Simulation summary

| Compound | Space group | Case | Method | V/N [Å³ per atom] | observed |
|---|---|---|---|---|---|
| orthorhombic NaBi₃O₄I₂ | Cmcm, orthorhombic | - | DFT (PBE) | 22 | - |
| zinc-blende AlAs | - | - | MS2 | 23 | volume = 22.67 Å³/atom (diffraction) |
| BiAs | R3m | - | vdW-DF3-opt2 | 28 | - |
| hexagonal CdTe | P6₃/mmc, hexagonal | - | r2SCAN meta-GGA | 29 | CdTe (F-43m): volume = 34.01 Å³/atom (diffraction) |
| triclinic Y₂Th₅O₁₃ | P1, triclinic | - | r2SCAN meta-GGA | 15 | - |
| cubic Fr₂ZrAs₂ | Pn3̄m, cubic | - | r²SCAN+rVV10 | 37 | - |
| cubic BN | - | under 6 GPa pressure | RPBE | 6 | BN (F-43m) at ambient pressure: volume = 5.91 Å³/atom (diffraction) |
| Cs2K4SbP | R-3m | - | r²SCAN+rVV10 | 36 | - |
| monoclinic Zr₂CrFeGe₂ | P2₁/m, monoclinic | - | r2SCAN meta-GGA | 17 | - |
| B2 CoAl | Pm3̄m, cubic | - | PET-OMat-S (machine-learned potential) | 12 | - |
| cubic Cd₂Ta₂O₇ | Fd3̄m, cubic | - | r2SCAN meta-GGA | 13 | volume = 12.71 Å³/atom (diffraction) |
| body-centered cubic Pd | - | - | DFT (PBE) | 15 | Pd (Fm-3m): volume = 14.75 Å³/atom (diffraction) |
| epsilon-HfH₂ | - | - | DFT (PBE) | 9 | volume = 8.77 Å³/atom (diffraction) |
| orthorhombic NaAlSn₂ | P2₁2₁2₁, orthorhombic | - | DFT (PBE) | 28 | - |
| orthorhombic TaMo₃ | Cmmm, orthorhombic | - | rev-vdW-DF2 | 16 | - |
| Cs3Tl2In | I4/mmm | - | DFT (PBE) | 52 | - |
| CaSmCuCoO6 | Cm | - | r2SCAN meta-GGA | 11 | - |
| hexagonal ordered Sn₀.₅Si₀.₅O₂ | P6̄m2, hexagonal | - | r²SCAN+D3(BJ) | 22 | - |
| Li2CaGeO4 | I-42m | +4.5% biaxial strain in the (001) plane | DFT (PBEsol) | 11 | unstrained Li2CaGeO4 (I-42m): volume = 10.89 Å³/atom (diffraction) |
| triclinic Tc₄O₁₁F₆ | P1̄, triclinic | - | r²SCAN+rVV10 | 13 | - |
| rock-salt SrSe | Fm-3m | - | PET-MAD-S 1.6 (machine-learned potential) | 31 | volume = 30.23 Å³/atom (diffraction) |
| cubic Li₂RhAl | F4̄3m, cubic | - | rSCAN | 13 | volume = 13.57 Å³/atom (diffraction) |
| SiSn | P63mc | +1.5% biaxial strain in the (0001) plane | r2SCAN meta-GGA | 28 | - |
| tetragonal Co₂HfSi₂ | I4/mmm, tetragonal | - | DFT (PBE) | 13 | - |